Calculated properties

Q: What does DFT-r2SCAN give for K2S2O8 (P-1, No. 2)?
A: The m*_DOS (electrons) is 21 m_0, the effective density of states in the conduction band at room temperature is 2.4e+21 cm^-3, the energy distance from the lowest conduction band to the next is 1.78 eV, the valence-band hole effective mass is 29 m_0, the valence-band density-of-states effective mass is 21 m_0 and the effective density of states in the valence band at room temperature is 2.4e+21 cm^-3.

Task: estimate the the study of a defect (r2SCAN+rVV10, against HSE06's band edges, with one trapped carrier's self-interaction removed) result for a missing Na atom in Ga3In2Na5O10 (C2/m, No. 12).
Answer: mid-gap defect formation energy in the most favourable chemical-potential limit 0.71 eV

Q: What does rigid-ion Morse (force field) give for orthorhombic CaGeO3 perovskite (+1% [001] uniaxial strain)?
A: The volume is 10.5 Å3/atom.
Experimentally, unstrained CaGeO3 (Pnma) has a volume of 10.32 Å³/atom (diffraction).

Task: estimate the DFT-r2SCAN result for WNa6N4 (P6_3mc, No. 186).
Answer: electron eff. mass (ab plane) 5.3 m_0 and conduction-band effective mass along c 1.2 m_0

Q: What does DFT-r2SCAN give for KPtP2O8 (P-3, No. 147)?
A: The average net Bader charge per K atom is 0.91 e, the average net Bader charge per Pt atom is 1.98 e, the average net Bader charge per P atom is 3.86 e and the average net Bader charge per O atom is -1.32 e.

Task: estimate the the study of doping limits (r2SCAN, against HSE06's band edges) result for 4H-GaN (P63mc).
Answer: n-type doping limit (E_CBM − EF) -1.36 eV and VBM-referenced Fermi energy at the hole-doping limit 0.14 eV

Q: What does r2SCAN+rVV10 give for Np2PaLi3Te6 (C2/m, No. 12)?
A: The E_f is -1.20 eV atom⁻¹.

Task: estimate the r2SCAN+rVV10 result for La7Bi2SbN2 (I4/mmm).
Answer: average Bader volume per La atom 24.4 Å³, average Bader volume per Bi atom 50.1 Å³, average Bader volume per Sb atom 39.2 Å³ and average Bader volume per N atom 14.3 Å³

Task: estimate the DFT-r2SCAN result for In3PdSr (I4mm, No. 107).
Answer: B0 57 GPa

Q: What does r2SCAN+U+rVV10 give for MnAgNaBr6 (P312, No. 149)?
A: The EFG tensor eigenvalue Vzz for Na is -0.111 ×10²¹ V/m², the EFG asymmetry (Na) is 0.00, the modulus of the sodium nuclear quadrupole coupling e²Qq/h is 0.278 MHz, the highest Na NQR frequency is 0.139 MHz, the EFG tensor eigenvalue Vzz for Ag is 0.53 ×10²¹ V/m² and the EFG asymmetry (Ag) is 0.00.

Task: estimate the DFT-r2SCAN result for Ba3Si4P6 (P2_1/m, No. 11).
Answer: C11 125 GPa, C12 19.7 GPa, C13 42.9 GPa, C22 83.2 GPa, C23 31.9 GPa and C33 113 GPa

Task: estimate the DD-RSH-CAM result for Cu-site Sm in WSnCu6S8 (F-43m, No. 216) (remark: further charges may be stable; 4f levels left out).
Answer: (+2/+1) double donor level above the valence band 0.87 eV, (+2/+1) double donor level below the conduction band 1.31 eV, (+1/0) donor level above the valence band 1.51 eV and (+1/0) donor level below the conduction band 0.67 eV

Q: What does r2SCAN+rVV10 give for ZnSr2As2 (Cmc2_1, No. 36)?
A: The C11 is 108 GPa, the C12 is 32.4 GPa, the C13 is 29.7 GPa, the C22 is 73.0 GPa, the C23 is 36.1 GPa and the C33 is 63.0 GPa.

Q: What does DFT-r2SCAN give for Mn11V3Nb4(111) surface (P4/mmm, No. 123)?
A: The surface energy γ is 2.13 J m-2.

Q: What does r2SCAN + SOC give for Hf2SeS3 (P-3m1, No. 164) (remark: The undoped crystal's own electrons and holes change the coefficient by 10 μV/K or more up to 10¹⁸ per cm³ at 900 K, and the second set's often at heavier doping and lower temperature too. Those values hang on the gap, and on giving electrons and holes the same relaxation time. r2SCAN usually makes a gap too narrow. HSE06 gives these bands a gap of 1.44 eV)?
A: The intrinsic Seebeck coefficient along the a axis at 600 K is -259 uV/K, the intrinsic Seebeck coefficient along the a axis at 900 K is -157 uV/K, the undoped c-axis Seebeck coefficient at 600 K is 694 uV/K and the undoped c-axis Seebeck coefficient at 900 K is 551 uV/K.

Task: estimate the r2SCAN + SOC result for conduction electrons in Na2K4TeO6 (P2_1/c, No. 14).
Answer: S at carrier concentration 1e+18 cm⁻³ and T = 600 K -484 uV/K, S at carrier concentration 1e+19 cm⁻³ and T = 600 K -288 uV/K and S at carrier concentration 1e+20 cm⁻³ and T = 600 K -117 uV/K

Q: What does DFT-r2SCAN give for Zn3Cr4Zr2N3 (C2/c, No. 15)?
A: The maximum integrated spin magnetization within an atomic sphere is 2.37 μB and the E(best non-AM order) − E(best AM order) is -2.8 meV per magnetic atom.

Q: What does r2SCAN with HSE06 band edges give for Ge-site Al in scheelite-type HfGeO4?
A: The luminescence band width at room temperature for capture of an electron by the defect with charge 0 is 0.69 eV.

Q: What does MS1 give for Ni2PdTa (P4/mmm, No. 123) (remark: doubtful: it includes the strain energy of another functional's geometry)?
A: The E_f is -0.22 eV atom⁻¹.

Q: What does DFT-HSE06 give for a neutral missing Y atom (14-fold site) in Al3AuY4 (P4/mmm, No. 123) (32-site supercell, all Δμ = 0 relative to the elemental phases) (remark: doubtful: it includes the strain energy of another functional's geometry)?
A: The formation energy E_f is 1.72 eV.

Task: estimate the DFT-r2SCAN result for Ir3Nb (P6_3/mmc, No. 194) (remark: metallic, and in good metals electrons carry most of the heat).
Answer: carrier thermal conductivity at room temperature according to the Wiedemann–Franz law 84 W/mK, Pugh's ratio B/G 1.69, compressional wave velocity 5.68 km s⁻¹, transverse sound velocity 3.27 km s⁻¹, mean sound velocity vm 3.63 km s⁻¹, Debye temperature θD 440 K and κL,min 1.1 W/mK

Task: estimate the DFT-r2SCAN result for Sc2AgZn3 (Fmmm).
Answer: average Bader volume per Sc atom 11.9 Å³, average Bader volume per Ag atom 23.8 Å³ and average Bader volume per Zn atom 19.3 Å³

Q: What does DFT-r2SCAN give for CaCuGeO4·H2O (P21/c)?
A: The shortest O–H bond length is 0.99 Å, the shortest Ge–O bond length is 1.74 Å, the shortest Cu–O bond length is 1.91 Å and the shortest Ca–O bond length is 2.31 Å.

Q: What does r2SCAN + SOC give for holes in SrLu2O4 (Pnma)?
A: The maximum power factor divided by relaxation time at room temperature is 7.0 ×10¹⁰ W/(m K² s), the maximum power factor divided by relaxation time at 600 K is 13 ×10¹⁰ W/(m K² s) and the maximum power factor divided by relaxation time at 900 K is 17 ×10¹⁰ W/(m K² s).

Task: estimate the DFT-r2SCAN result for Mn8WSc3 (P1, No. 1).
Answer: EFG tensor eigenvalue Vzz for W -4.38 ×10²¹ V/m² and EFG asymmetry (W) 0.84

Q: What does DFT-r2SCAN give for ZrPbSiO5 (C2/c, No. 15)?
A: The volume is 13.8 Å3/atom.

Task: estimate the DFT-r2SCAN result for MgMoPt2 (P4/mmm).
Answer: real permittivity ε′ at 633 nm -6.2 and imaginary part of the dielectric constant at a wavelength of 633 nm 25

Task: estimate the DFT-r2SCAN result for Y3Mn2Ge7 (Cmmm).
Answer: DOS at the Fermi level 0.43 per eV per atom

Q: What does DFT-PBEsol give for WMoN (C2/m)?
A: The resistivity ρ at 300 K is 37.8 micro-ohm cm.

Q: What does DFT-r2SCAN give for Pt2Nb5Ta4 (C2/m, No. 12)?
A: The number of electrons in occupied 5d states per Ta atom is 4.0, the mean energy of the filled tantalum 5d states measured from the Fermi level is -2.06 eV, the number of electrons in occupied 4d states per Nb atom is 4.3, the mean energy of the filled niobium 4d states measured from the Fermi level is -2.13 eV, the number of electrons in occupied 5d states per Pt atom is 8.8 and the mean energy of the filled platinum 5d states measured from the Fermi level is -4.31 eV.

Task: estimate the DFT-HSE06 result for CuRuNb (I4mm, No. 107) (remark: doubtful: it includes the strain energy of another functional's geometry).
Answer: E_f -0.20 eV atom⁻¹

Q: What does DFT-r2SCAN give for K2Mo2O11Se2 (Pnma, No. 62)?
A: The energy above the ground-state hull is 0.0 meV atom⁻¹, the cohesive energy (E_coh) is 4.64 eV atom⁻¹ and the ρ is 3.92 g cm⁻³.